Computed values

DFT-r2SCAN run on Rb2GeTeO6 in No. 146 finished: V/N = 15.5 Å³/atom
DFT-r2SCAN run on Sc2AlB6 in No. 55 finished: V/N = 9.5 Å³/atom
DFT-PBEsol run on EuTiO3 in Pm-3m finished: V/N = 11.7 Å³/atom [observed: volume 11.91 Å³/atom (diffraction)]
BEEF-vdW run on gold (Au) finished: V/N = 18.7 Å³/atom [observed: volume 16.96 Å³/atom (diffraction)]
PET-OMat-S (machine-learned potential) run on ordered In0.5Al0.5BP2 in No. 25, pressurized to 5 GPa finished: V/N = 16.2 Å³/atom
r²SCAN+rVV10 run on U2AuSb4 in No. 115 finished: V/N = 26.5 Å³/atom
DFT-r2SCAN run on IrPTe in Pmn21 finished: V/N = 19.3 Å³/atom
r²SCAN-L run on W2RuNi in No. 25, +1% axial strain in the [001] direction finished: V/N = 14.3 Å³/atom
DFT-r2SCAN run on ordered Cd0.5Hg0.5Se in No. 8 finished: V/N = 29.2 Å³/atom
MACE-MPA-0 (machine-learned potential) run on TiMo3Si2C6 in P3m1, -1.5% uniaxial strain along [0001] finished: V/N = 12.0 Å³/atom
DFT-r2SCAN run on Sr4ZnGa2 in No. 139 finished: V/N = 33.4 Å³/atom
DFT-r2SCAN run on Ni3Cu2Ge in Cmmm finished: V/N = 11.2 Å³/atom
DFT-r2SCAN run on Be5Al6O14 in No. 1 finished: V/N = 8.2 Å³/atom
DFT-HSE06 run on Hf2GaC in No. 160 finished: V/N = 16.4 Å³/atom
rev-vdW-DF2 run on thorium oxide telluride (ThOTe) in No. 129 finished: V/N = 21.6 Å³/atom [observed: volume 21.27 Å³/atom (100 K, diffraction)]
DFT-r2SCAN run on CuCd2GaS4 in No. 31 finished: V/N = 21.8 Å³/atom
DFT-r2SCAN run on Ti3MoGa in No. 63 finished: V/N = 15.9 Å³/atom
optB88-vdW run on Cs2Hg3I8 in No. 8 finished: V/N = 45.2 Å³/atom [observed: volume 45.23 Å³/atom (294 K, diffraction)]
DFT-r2SCAN run on yttrium orthoborate (YBO3) in No. 2 finished: V/N = 11.1 Å³/atom [observed: YBO3 (Cmcm): volume 10.89 Å³/atom (diffraction)]
DFT-r2SCAN run on InZr3N5 in Cmc21 finished: V/N = 12.9 Å³/atom
PBEsol+D3(BJ) run on ordered Cs0.5Na0.5AgSe in No. 164 finished: V/N = 24.2 Å³/atom
DFT-r2SCAN run on La4ScMg5 in No. 123 finished: V/N = 29.8 Å³/atom
r²SCAN+rVV10 run on TmAgTe2 in No. 164 finished: V/N = 27.6 Å³/atom
DFT-r2SCAN run on Ti2Pt8Ge in Immm finished: V/N = 15.5 Å³/atom
TPSS run on platinum monoboride (PtB) in No. 139 finished: V/N = 13.8 Å³/atom [observed: PtB (P63/mmc): volume 9.91 Å³/atom (diffraction)]
SevenNet-0 (machine-learned potential) run on Sr2LaNbO6 in No. 12 finished: V/N = 15.6 Å³/atom
DFT-r2SCAN run on Hf3Co5B2 in No. 127 finished: V/N = 12.2 Å³/atom
r²SCAN+rVV10 run on Sm12Ni27Sb20 in Pmm2 finished: V/N = 18.4 Å³/atom
DFT-r2SCAN run on ordered RbMo0.5W0.5Cl6 in No. 166 finished: V/N = 28.3 Å³/atom
HISS run on Zr2CAs in P63/mmc finished: V/N = 16.2 Å³/atom
DFT-PBEsol run on InB4N5 in No. 44 finished: V/N = 7.3 Å³/atom
DFT-r2SCAN run on V8C3N2 in No. 12 finished: V/N = 10.2 Å³/atom